Computed values

When Hf5Te4(110) (I4/m, #87) (top layer Te, then Hf) is calculated with DFT-r2SCAN, the E_surf is 0.53 J/m^2.
We ran r2SCAN+U and HSE06 on TaGaMnO6 (P42nm, #102) and found that its vibrational frequency with the highest IR intensity is 560 cm-1, its integrated intensity of the strongest infrared absorption band is 3190 km/mol, its ΣI_IR is 12448 km/mol and its wavenumber of the highest-lying longitudinal polar phonon is 830 cm-1.
We ran DFT-r2SCAN on Ag2KAsO4 (I-42m, #121) (remark: has imaginary modes; without LO-TO splitting) and found that its ω_max(Γ) is 772 cm-1.
We ran DFT-HSE06 on half-Heusler PdYSb(100) (top layer YSb, then Pd, from the bulk band edges) and found that its surface electron affinity (EA) is 2.96 eV.
When NbAs (Pnma) is calculated with DFT-r2SCAN, the total magnetic moment per atom is 0.00 μB/atom.
We ran DFT-r2SCAN on Pd4La11Ge6 (C2/m, #12) and found that its Ge 4s orbital occupancy per atom is 1.4, its germanium 4s band centre (filled states only, Fermi level at zero) is -7.96 eV, its Ge 4p orbital occupancy per atom is 3.0 and its germanium 4p band centre (filled states only, Fermi level at zero) is -1.63 eV.
When MnKSbSe3 (P21/m, #11) is calculated with r2SCAN+rVV10, the largest on-site spin moment (sphere-integrated) is 4.13 μB.
When Ag2CuGeS4 (I-4) is calculated with DFT-HSE06 (remark: doubtful: the run may have ended in a false, metastable or unconverged electronic or spin state), the D(E) averaged from about 0.2 eV below to about 0.2 eV above EF is 0.623 states/eV per atom.
We ran DFT-r2SCAN on In4Al3PAs6 (R3m) and found that its cell parameter a is 4.161 Å, its c is 71.64 Å, its calculated density is 4.733 g cm⁻³ and its mean distance to the closest neighbouring atom is 2.510 Å.
We ran GW (G0W0@r2SCAN) on RuBaTeO6 (P312, #149) and found that its calculated minimum direct band gap is 1.80 eV, its quasiparticle renormalization factor Z at the VBM is 0.71 and its quasiparticle weight at the conduction band minimum is 0.71.
When GeSi4C4Sn (Cm, #8) is calculated with PET-MAD-S 1.6 (machine-learned potential), the ΘD (elastic) is 719.4 K.
In the lab, Ag3KSe2 (C2/m) shows a thermal conductivity of 0.4 W/(m K) (295 K, approximate value from the abstract). We ran DFT-PBEsol on Ag3KSe2 (P-3m1, #164) and found that its lowest zone-centre optic mode frequency (negative when imaginary) is 43.60 cm-1, its direction-averaged optical dielectric constant is 6.042, its orientation-averaged phonon thermal conductivity at room temperature is 0.555 W/(m K), its 300 K lattice thermal conductivity (LTC) transverse to the c axis is 0.723 W/(m K), its c-axis phonon thermal conductivity κph at room temperature is 0.220 W/(m K) and its isotopically pure lattice thermal conductivity κ_pure at room temperature, averaged over x, y and z is 0.557 W/(m K).